With HSE06, we obtain for Sr2GaAlS5 [No. 36] a computed minimum direct band gap of 3.12 eV and a computed fundamental gap including spin–orbit effects of 3.09 eV. Calculations on Pb2InTaO6 [No. 12] with HSE06 yield a computed minimum direct band gap of 3.45 eV, a computed fundamental gap including spin–orbit effects of 3.04 eV and a computed smallest direct gap including spin–orbit coupling (SOC) of 3.15 eV. Measurements on CaAlSiN3 (alloy, Cmc21) find a band gap of 5.0 eV. Calculations on CaAlSiN3 [No. 9] (on the r2SCAN structure) with HSE06 yield a computed minimum direct band gap of 4.76 eV. Calculations on K3LaCe2S6 [No. 12] with r2SCAN+rVV10 yield a computed minimum direct band gap of 0.86 eV. With HSE06, we obtain for Sr2CaSbO6 [No. 12] a computed minimum direct band gap of 0.35 eV. Calculations on PbPo [No. 225] with HSE06 yield a computed minimum direct band gap of 0.70 eV. With GW (G₀W₀@HSE06), we obtain for Sb4Te3Se3 [Cm] a computed minimum direct band gap of 0.36 eV, a VBM quasiparticle weight Z of 0.76 and a quasi-particle pole strength at the conduction band bottom of 0.77. In experiments on RbCl (Fm-3m), the band gap is 8.3 eV. Calculations on rock-salt RbCl [No. 225] (on the r2SCAN+rVV10 structure) with PBE0 yield a computed minimum direct band gap of 7.09 eV. Calculations on CaTa2O6 [No. 38] with r2SCAN yield a computed minimum direct band gap of 3.29 eV. In experiments on AgInGeSe4 (tetragonal), the band gap is 1.58 eV. With HSE06, we obtain for AgInGeSe4 [No. 82] a computed minimum direct band gap of 1.88 eV and a computed fundamental gap including spin–orbit effects of 1.80 eV. With HSE06, we obtain for K2Ca3Br8 [No. 12] a computed minimum direct band gap of 5.95 eV and a computed fundamental gap including spin–orbit effects of 5.79 eV. Calculations on C10H9CdNO8 [No. 2] with HSE06 yield a computed minimum direct band gap of 4.17 eV and a computed fundamental gap including spin–orbit effects of 4.12 eV.